Calculations on Hf2Au on BAs(001) with r²SCAN with HSE06 band edges (remark: this method failed its lab check) yield an n-type barrier height of 0.64 eV and a p-type barrier height of 1.12 eV.
With HSE06 + SOC, we obtain for hole carriers in bismuth(III) phosphate (P21/m) a S (300 K, doping 1e+18 cm⁻³) of 552 μV K⁻¹, a S (300 K, doping 1e+19 cm⁻³) of 355 μV K⁻¹, a S (300 K, doping 1e+20 cm⁻³) of 171 μV K⁻¹ and a S (300 K, doping 1e+21 cm⁻³) of 55 μV K⁻¹.
Calculations on rhombohedral Ti5Al2C3(0001) deposited on NiAs-type RhTe(10-10) with r²SCAN+rVV10 yield a separation work of 3.56 J m-2, a closest atomic contact across the interface of 2.49 Å and a contact potential V_c of -0.03 eV.
Calculations on In2SnS (I-42d) (for T = 300 K) with r²SCAN+rVV10 yield a phonon thermal conductivity (κ_ph) of 4.3 W m⁻¹ K⁻¹, a κ_L (isotopically pure) of 4.4 W m⁻¹ K⁻¹, a lattice thermal conductivity κ_L for 100 nm grains of 2.3 W m⁻¹ K⁻¹, a lattice contribution to the thermal diffusivity of 3.3 mm²/s, a volumetric heat capacity at constant volume of 1.30 MJ/(m³ K) and an anharmonic phonon linewidth as a percentage of phonon frequency (weighted by heat capacity) of 1.8.
Calculations on CaSc2Ga3 (P4/mmm) with r2SCAN meta-GGA yield an absorption cross section per particle volume (C_abs/V) for a small sphere immersed in water, 400 to 700 nm of 15 μm²/μm³ and an absorption cross section per particle volume (C_abs/V) for a small sphere immersed in water, 700 to 1350 nm of 4.7 μm²/μm³.
With HSE06 hybrid DFT, we obtain for platinum on the molybdenum site in 2H-molybdenum(IV) sulfide a (1+/0) thermodynamic transition level above the valence band edge of 0.02 eV, a (1+/0) thermodynamic transition level below the conduction band edge of 1.43 eV, a (0/1−) thermodynamic transition level above the valence band edge of 0.69 eV, a (0/1−) thermodynamic transition level below the conduction band edge of 0.77 eV, a (1−/2−) thermodynamic transition level above the valence band edge of 1.45 eV and a (1−/2−) thermodynamic transition level below the conduction band edge of 0.01 eV.
With r²SCAN+rVV10, we obtain for C4H8N4O2 (P-1) an atomic volume of 8.5 Å³/atom. As measured, C4H8N4O2 (P-1) has a volume of 8.91 Å³/atom (100 K, diffraction).
With r²SCAN with HSE06 band edges, we obtain for Ta2AlC on SiGe(001) (remark: this method failed its lab check) an n-type barrier height of 0.56 eV and a p-type barrier height of 0.48 eV.
Calculations on Sr2Cr2OSe2F2 (I4/mmm) with r2SCAN meta-GGA yield a VB1–VB2 splitting in the spin channel of the VBM of 0.97 eV.
With r2SCAN meta-GGA, we obtain for La2AlGe2 (C2/c) an average Bader charge of La of 1.31 e, an average Bader charge of Al of 0.51 e and an average Bader charge of Ge of -1.56 e.
With PBE0, we obtain for the magnesium-aluminum pair (Mg_Zr–Al_Zr) in monoclinic zirconium oxide (P21/c) (remark: the host may rearrange around Al_Zr–Mg_Zr(+1); the host may rearrange around Mg_Zr(+1)) a binding energy (energy cost of separating the pair) for (Al_Zr–Mg_Zr)[1+] formed from Al_Zr[0] + Mg_Zr[1+] of 1.05 eV.
Calculations on C24H12Br2F8N6O2 (P-1) with r²SCAN+rVV10 yield an occupation n_2p per N atom of 3.3, an occupied N 2p band center relative to the valence band maximum of -4.09 eV, an occupation n_4p per Br atom of 4.9, an occupied Br 4p band center relative to the valence band maximum of -2.66 eV, an occupation n_2p per F atom of 5.2 and an occupied F 2p band center relative to the valence band maximum of -6.42 eV.
Calculations on rhenium on the indium site in amorphous InGaZnO4 (site-to-site average) with HSE06 hybrid DFT (remark: this method missed its lab check; a learned potential made the glass) yield an ε_vert(+2→+3) − E_VBM of 0.58 eV, a vertical trap depth below the conduction band edge for q = +2 → +3 of 2.11 eV, an ε_vert(+1→+2) − E_VBM of 1.05 eV and a vertical trap depth below the conduction band edge for q = +1 → +2 of 1.64 eV.
With r2SCAN meta-GGA, we obtain for Nb4GaC2As (P-6m2) (remark: metallic, and in good metals electrons carry most of the heat) a B/G of 1.70, a longitudinal sound velocity of 6.72 km s⁻¹, a transverse acoustic velocity of 3.86 km s⁻¹, a Debye-averaged speed of sound of 4.29 km s⁻¹, a characteristic Debye temperature Θ of 524 K and a lower limit of lattice thermal conductivity of 1.4 W m⁻¹ K⁻¹.
Calculations on MnCr2TeO8 (Cmmm) (at 300 K) with r²SCAN+U yield a κ_lat (a axis) of 36 W m⁻¹ K⁻¹, a phonon thermal conductivity along b of 26 W m⁻¹ K⁻¹ and a lattice thermal conductivity along the c axis of 48 W m⁻¹ K⁻¹.
Calculations on La2HfSe5 (Pnma) with r2SCAN meta-GGA yield a B_0 of 69 GPa.
Calculations on the (10-11) surface plane of Co3Ni4B3 (P63mc) with DFT (PBEsol) yield a surface energy σ of 2.85 J m-2.
Calculations on KAlGeSe3 (P21/m) with r²SCAN+rVV10 yield an enthalpy of formation of -0.91 eV per atom.
Calculations on hole carriers in trimagnesium diantimonide (P-3m1) with HSE06 + SOC yield a S (300 K, doping 1e+18 cm⁻³) of 368 μV K⁻¹, a S (300 K, doping 1e+19 cm⁻³) of 185 μV K⁻¹ and a S (300 K, doping 1e+20 cm⁻³) of 58 μV K⁻¹.
With r2SCAN meta-GGA, we obtain for La2Mg4PdAu (Amm2) a DOS at the Fermi level of 0.50 per eV per atom.
With r²SCAN+D3(BJ)-ATM, we obtain for FrInO2 (I-42d) (uniaxial [100] strain of -2%) a theoretical smallest direct gap of 2.296 eV.
With r2SCAN meta-GGA, we obtain for Mg31ZnO32 (Pm-3m) an energy above hull (E_hull) of 3 meV/atom, an energy of cohesion of 5.20 eV per atom and a density of 3.71 g/cc.
With HSE06 hybrid DFT, we obtain for AgZn2AlS4 (I-42m) a theoretical smallest direct gap of 3.04 eV, a density of 3.96 g/cc and an energy above the convex hull of competing phases of 11 meV/atom.
Calculations on 1T-cobalt ditelluride with PBEsol + SOC yield a temperature coefficient of resistivity at 300 K of 0.36 % per K, a specific electrical resistance at 77 K of 4.5 μΩ cm, a 8 nm wire resistivity at 300 K along the best of three axes of 35 μΩ cm, a current-weighted average electron MFP ⟨ℓ⟩ at 300 K of 6.5 nm, a Drude relaxation time at 300 K of 9.8 fs and a Wiedemann–Franz electronic thermal conductivity at 300 K of 29 W m⁻¹ K⁻¹.
Calculations on BiAsTe3 (P21/m) with r²SCAN+rVV10 yield a B_0 of 30 GPa.
With r²SCAN+rVV10, we obtain for CdZn4Te4Se (Imm2) a vibrational Helmholtz energy A_vib at 50 K of 22 meV/atom, a vibrational Helmholtz energy A_vib at 100 K of 16 meV/atom, a vibrational Helmholtz energy A_vib at 200 K of -10 meV/atom, a vibrational Helmholtz energy A_vib at 298 K of -47 meV/atom, a vibrational Helmholtz energy A_vib at 600 K of -206 meV/atom and a vibrational Helmholtz energy A_vib at 1000 K of -477 meV/atom.
Calculations on Sr2Cu(PO4)2 (C2/m) with r2SCAN meta-GGA yield an effective mass of electrons along the crystallographic b axis of 6.1 m₀ and an effective electron mass at 3° to the a direction of 14 m₀.
Calculations on hole carriers in alpha-zirconium nitride iodide with r²SCAN + SOC yield a peak relaxation-time-normalized power factor at 300 K of 20 ×10¹⁰ W/(m K² s), a peak relaxation-time-normalized power factor at 600 K of 53 ×10¹⁰ W/(m K² s) and a peak relaxation-time-normalized power factor at 900 K of 83 ×10¹⁰ W/(m K² s).
Calculations on Hf4TiMo (Amm2) (P = 4 GPa) with r²SCAN+SOC yield a near-Fermi-level density of states (DOS, window half-width ≈ 0.2 eV) of 1.051 states/eV per atom.
With r2SCAN meta-GGA, we obtain for Ba2CuZn4Ga3 (P-4m2) a Ba 5d partial density of states at the Fermi level per eV per Ba atom of 0.61, a Cu 3d partial density of states at the Fermi level per eV per Cu atom of 0.074, a Zn 3d partial density of states at the Fermi level per eV per Zn atom of 0.012, a Ga 4s partial density of states at the Fermi level per eV per Ga atom of 0.033 and a Ga 4p partial density of states at the Fermi level per eV per Ga atom of 0.61.
Calculations on CsRb2SbSe4 (I-4) with r²SCAN+rVV10 yield an atomic volume of 41.8 Å³/atom.
With DFT (PBEsol), we obtain for CeRhIn (P-62m) a near-Fermi-level density of states (DOS, window half-width ≈ 0.2 eV) of 1.574 states/eV per atom.